{"compound": "magnesium orthogermanate", "space_group": "Fd-3m", "system": "(001) biaxial strain, ε = +2%", "method": "r2SCAN", "static k value": 8.5}
{"compound": "copper thiophosphate", "space_group": "Pmn2_1", "method": "PBEsol", "remark": "doubtful", "static k value": 11.4}
{"compound": "Y3ONS2", "space_group": "C2/m", "method": "r2SCAN", "static k value": 14.0}
{"compound": "silicon", "method": "revPBE+D3", "remark": "D3 may have made this false", "static k value": 12.7, "expt.": "static permittivity 12 (298 K)"}
{"compound": "LiScPb2O6", "space_group": "R3", "method": "PBEsol", "remark": "doubtful", "static k value": 18.7}
{"compound": "ordered Zn0.5Cd0.5P2", "space_group": "Pc", "system": "strained +1.5% in shear between [010] and [001]", "method": "r2SCAN", "static k value": 10.4}
{"compound": "NaBaBO3", "space_group": "C2/m", "method": "r2SCAN", "static k value": 9.9}
{"compound": "Mg2BeHgZn2Te3S3", "space_group": "P1", "method": "r2SCAN", "static k value": 10.4}
{"compound": "Sc2Si4O11", "space_group": "C2/c", "method": "r2SCAN", "static k value": 9.7}
{"compound": "ordered Ba0.25Ca0.75S", "space_group": "P6_3/mmc", "method": "r2SCAN and r2SCAN+rVV10", "static k value": 10.8}
{"compound": "Ba2EuTaO6", "space_group": "R-3", "method": "r2SCAN and HSE06", "static k value": 37.0, "expt.": "Ba(Eu0.5Ta0.5)O3 (alloy): static permittivity 37 (ceramic, microwave)"}
{"compound": "Cu2MoO5", "space_group": "C2/m", "method": "r2SCAN, with HSE06's ε∞", "static k value": 8.7}
{"compound": "KBiTi2O6", "space_group": "P4mm", "method": "r2SCAN", "remark": "doubtful: two programs disagree under PBEsol", "static k value": 37.1, "expt.": "static permittivity 500 (tetragonal, along c, 298 K)"}
{"compound": "InTa7O19", "space_group": "P-6c2", "method": "r2SCAN", "static k value": 49.0}
{"compound": "ordered Cd0.25Zn0.75WO4", "space_group": "P2", "system": "+2% biaxial (100) strain at constant perpendicular cell length", "method": "PBEsol", "static k value": 22.8}
{"compound": "LaAgOSe", "space_group": "P4/nmm", "system": "[001] axis strained uniaxially by -2%", "method": "PBEsol", "remark": "doubtful", "static k value": 21.7}
{"compound": "ordered In0.75Ga0.25P", "space_group": "P-43m", "method": "r2SCAN", "static k value": 12.5}
{"compound": "Mg2CdO3", "space_group": "Immm", "method": "PBEsol", "static k value": 18.9}
{"compound": "ordered BaGaTa0.5Nb0.5O5", "space_group": "P-1", "method": "PBEsol", "static k value": 29.2}
{"compound": "Ba2MgZrS5", "space_group": "Cmc2_1", "method": "r2SCAN and r2SCAN+rVV10", "static k value": 29.9}
{"compound": "BaTa2N4", "space_group": "Cc", "method": "r2SCAN", "static k value": 11.8}
{"compound": "Ba2La2O2SeS2", "space_group": "C2/m", "method": "r2SCAN", "static k value": 15.6}
{"compound": "matlockite-type strontium chlorofluoride", "method": "r2SCAN", "static k value": 8.1, "expt.": "static permittivity 8.2 (in the basal plane)"}
{"compound": "CaYAlGeO6", "space_group": "Pc", "method": "HSE06", "static k value": 16.6}
{"compound": "CdTi3O7", "space_group": "Cc", "method": "HSE06", "static k value": 46.1}
{"compound": "FePtSbO6", "space_group": "P-31c", "method": "r2SCAN+U and HSE06", "static k value": 16.1}
{"compound": "normal spinel magnesium indium oxide", "method": "r2SCAN", "static k value": 8.9}
{"compound": "Li2Cr2O7·2H2O", "space_group": "C2/c", "method": "r2SCAN", "static k value": 6.6}
{"compound": "calcium metagermanate wollastonite", "method": "r2SCANh", "static k value": 7.4, "expt.": "CaGeO3 (perovskite, Pnma): static permittivity 25 (approximate, decompressed high-pressure phase, infrared reflectivity)"}
{"compound": "wolframite nickel tungstate", "method": "PBE+D3", "static k value": 19.6, "expt.": "static permittivity 19.7 (298 K, eps33, at 5-500 kHz)"}
{"compound": "VMo3Se8", "space_group": "P-6m2", "method": "PBEsol+U", "static k value": 17.4}
{"compound": "CuMg2(PO4)2", "space_group": "P-1", "method": "r2SCAN and HSE06", "static k value": 6.1}